- fluorite-type PtGa2, +2% uniaxial deformation along [001]: DFT (PBEsol) lowest Γ-point phonon frequency excluding acoustic modes (imaginary reported as negative) 163.9 1/cm, phonon contribution to the basal-plane electrical resistivity at 300 K 11.68 μΩ cm, phonon contribution to the c-axis resistivity at 300 K 10.63 μΩ cm, total EPC strength λ 0.674, electronic MFP λe (T = 300 K) 7.633 nm [lab value: unstrained PtGa2 (Fm-3m): resistivity = 19.05 μΩ cm (single crystal, 293 K, four-probe)]
- orthorhombic In1 O3 Rb1 Sr1 (Cmcm, No. 63): r2SCAN shifted to the HSE06 gap n(0) 1.79, high-frequency dielectric constant 3.21, real refractive index (589 nm) 1.83, birefringence Δn at long wavelengths 0.021, optical anisotropy Δn (589 nm) 0.022, Abbe number (νd) 27
- A-site-ordered perovskite BaLaCo2O6 (P4/mmm), neutral Ba vacancy, Ba-rich: r2SCAN+U unrelaxed defect formation energy 9.43 eV, ΔM_tot 0.0 μB
- tetragonal Ba1 In2 Mg2 (I4/mmm, No. 139): HSE06 hybrid DFT lowest Γ-point phonon frequency excluding acoustic modes (imaginary reported as negative) 68.27 1/cm
- Na3HoCl6 (P21/c): MS-B86bl net magnetic moment μ 0.40 Bohr magnetons per atom
- monoclinic Ag1 Br5 Pb2 (C2/c, No. 15): r2SCAN+rVV10 bulk-to-shear modulus ratio 3.22, longitudinal wave velocity 2.76 km s⁻¹, transverse speed of sound 1.29 km s⁻¹, vm 1.46 km s⁻¹, Debye temperature 141 K, minimum lattice thermal conductivity 0.32 W/(m K)
- Ba2CuTeO6 (P-1), (111) surface, ending in Ba over O: r2SCAN meta-GGA depth of empty surface states below the conduction band minimum 0.33 eV, isotropic surface stress f (tensile positive) 0.2 N/m
- CoBr2·6H2O (C2/m): r2SCAN+U+rVV10 bandgap pressure coefficient αP 13.8 meV/GPa, computed volume deformation potential of the band gap aV -0.29 eV, computed hydrostatic deformation potential of the lowest direct gap (dE/d ln V) -0.29 eV, volume dependence of the magnetic moment, ∂ln m/∂ln V 0.00, bulk modulus −V(∂P/∂V) 20.8 GPa
- hexagonal Nb1 Se4 V1 (P-6m2, No. 187): r2SCAN+rVV10 ωp 1.08 eV, rms Fermi velocity ⟨v_F²⟩^(1/2) 2.10 ×10⁵ m/s, ρλ 99.5 ×10⁻¹⁶ Ω m², minimum unscreened plasma frequency 0.50 eV, maximum plasma energy ħω_p 1.28 eV, figure of merit ρλ along the optimal transport axis 72.7 ×10⁻¹⁶ Ω m²
- GdPd2In (Fm-3m), (110) surface, 7.1 Å film: DFT (PBEsol) average distance from each atom to its closest neighbor 2.792 Å, slab thickness between the outermost nuclei 4.992 Å, minimum nearest-neighbour distance 2.722 Å
- rutile GeO2, phosphorus diffusing interstitially, 3+ charge state: RPA+ on HSE06's orbitals (remark: this method missed its lab check) 3D migration barrier 3.07 eV
- tetragonal Cu2 Mg1 S4 Si1 (I-42m, No. 121), fluorine on the sulfur site (F_S), under the most favorable growth conditions for the defect: r2SCAN with HSE06 band edges defect formation energy at mid-gap 2.29 eV
- monoclinic K2 O4 Pb1 Zn1 (P2/m, No. 10), in the K2CdPbO4 lattice: SevenNet-l3i5 (machine-learned potential) lowest Γ-point phonon frequency excluding acoustic modes (imaginary reported as negative) 50.79 1/cm
- K2BaFeO4 (I-4): r2SCAN+U principal EFG component Vzz at the Ba site 6.56 ×10²¹ V/m², EFG asymmetry parameter η at the Ba site 0.00, abs(CQ) for Ba 37.4 MHz, highest NQR transition frequency for Ba 18.7 MHz, principal EFG component Vzz at the Fe site 8.46 ×10²¹ V/m², EFG asymmetry parameter η at the Fe site 0.00
- hexagonal In1 La3 Ni1 S7 (P6_3, No. 173): r2SCAN and HSE06 stiffness matrix element C11 95.8 GPa, stiffness matrix element C12 30.7 GPa, stiffness matrix element C13 42.3 GPa, stiffness matrix element C33 79.2 GPa, stiffness matrix element C44 28.5 GPa
- 8H-SiC, -1.5% uniaxial deformation along [1-100]: r2SCAN+D3(BJ)-ATM lowest Γ-point phonon frequency excluding acoustic modes (imaginary reported as negative) 114.0 1/cm, mean clamped-ion dielectric constant 6.554, mean long-wavelength refractive index 2.560 [lab value: unstrained SiC (phase not stated): electronic permittivity = 6.7 (table mostly at 300 K), refractive index = 2.67 (infrared)]
- trigonal Cl9 Li2 Pb1 Rb3 (P-3m1, No. 164): r2SCAN+rVV10 shifted to the HSE06 gap n(0) 1.82, high-frequency dielectric constant 3.30, real refractive index (589 nm) 2.02, birefringence Δn at long wavelengths 0.050, optical anisotropy Δn (589 nm) 0.295, direct absorption onset at α = 1 μm⁻¹ 2.14 eV
- triclinic C14H14O2Se (P-1, No. 2): r2SCAN+rVV10 average Bader volume of C 10.2 Å³, average Bader volume of H 6.6 Å³, average Bader volume of O 18.5 Å³, average Bader volume of Se 29.8 Å³
- orthorhombic Al2 Ga1 P3 (Imm2, No. 44), under 8 GPa: r2SCAN meta-GGA cell length a 3.771 Å, b 11.31 Å, lattice constant c 5.325 Å, mass density 3.168 g/cm^3, average distance from each atom to its closest neighbor 2.307 Å, shortest P–X distance (X in the first shell) 2.307 Å
- hexagonal Hf3 Ir2 Sn3 (P-62m, No. 189), 119Sn nuclear gamma resonance (NGR) spectrum: r2SCAN meta-GGA isomer shift at Sn nuclei (CaSnO3 or SnO2 standard) 1.78 mm/s, ΔEQ(Sn) 0.80 mm/s, principal EFG component Vzz at the Sn site -9.61 ×10²¹ V/m², EFG asymmetry parameter η at the Sn site 0.01
- La–Al–O glass (20 at.% La, 20 at.% Al and 60 at.% O), zirconium on the lanthanum site (Zr_La), avg. over sites: HSE06 hybrid DFT (remark: this method missed its lab check; a learned potential made the glass; only 2 of 6 sites gave a value) vertical defect level above Ev, charge state +1 to 0 5.46 eV, EC − Et, vertical transition +1 → 0 -0.20 eV
- monoclinic F6 Gd1 K3 (P2_1/c, No. 14): r2SCAN meta-GGA net magnetic moment μ 0.70 Bohr magnetons per atom
- tetragonal Bi2 Ca4 S1 (I4/mmm, No. 139): r2SCAN+rVV10 shortest Ca–S bond length 2.58 Å, shortest Ca–Bi bond length 3.15 Å
- trigonal Pd1 Pt1 Sb2 (P-3m1, No. 164): DFT-LDA average DOS within approximately ±0.4 eV of the Fermi level 0.481 states/eV per atom
- MgGaAlSe2Te2 (C2): DFT (PBEsol) shear sound speed (polycrystalline) 1.955 km s⁻¹, Debye temperature ΘD from the average sound velocity 212.9 K
- rhombohedral Cl6 Rb1 Sc1 Tl2 (R3, No. 146), cobalt on the thallium site (Co_Tl) (site 1 of 2), on 1 of 6 sublattice sites: r2SCAN meta-GGA substitutional energy 2.27 eV
- tetragonal BaBi4Ti4O15: r2SCAN meta-GGA mean Bader charge on barium atoms 1.56 e, mean Bader charge on bismuth atoms 2.00 e, mean Bader charge on titanium atoms 2.33 e, mean Bader charge on oxygen atoms -1.26 e
- tetragonal Fe2 Nd1 Si2 (I4/mmm, No. 139): r2SCAN meta-GGA (remark: metallic, and in good metals electrons carry most of the heat) bulk-to-shear modulus ratio 1.72, longitudinal wave velocity 5.84 km s⁻¹, transverse speed of sound 3.34 km s⁻¹, vm 3.71 km s⁻¹, Debye temperature 434 K, minimum lattice thermal conductivity 1.1 W/(m K)
- CsGa3 (I-4m2), electrons: r2SCAN + SOC (remark: The undoped crystal's own electrons and holes change the coefficient by 10 μV/K or more up to 10¹⁹ per cm³ at 600 K and up to 10²⁰ at 900 K, and the second set's often at heavier doping and lower temperature too. Those values, of which some even have their sign reversed, hang on the gap, and on giving electrons and holes the same relaxation time. r2SCAN usually makes a gap too narrow. HSE06 gives these bands a gap of 0.43 eV) Seebeck coefficient at 900 K and a carrier concentration of 1e+18 cm⁻³ 24 μV K⁻¹, Seebeck coefficient at 900 K and a carrier concentration of 1e+19 cm⁻³ -26 μV K⁻¹, Seebeck coefficient at 900 K and a carrier concentration of 1e+20 cm⁻³ -192 μV K⁻¹, Seebeck coefficient at 900 K and a carrier concentration of 1e+21 cm⁻³ -99 μV K⁻¹
- monoclinic Ag1 Ba1 F6 Zn1 (C2, No. 5): HSE06 hybrid DFT computed smallest valence-to-conduction band separation at the same k-point 2.94 eV
- orthorhombic Ca1 Ga1 Pd1 (Pnma, No. 62): r2SCAN meta-GGA real part of the dielectric constant at a wavelength of 633 nm -9.3, Im(ε) at 633 nm 12
- trigonal Ca1 F6 Mg1 Mn1 (P-31c, No. 163): HSE06 hybrid DFT magnitude of the largest Mn magnetic moment within atomic spheres 4.33 μB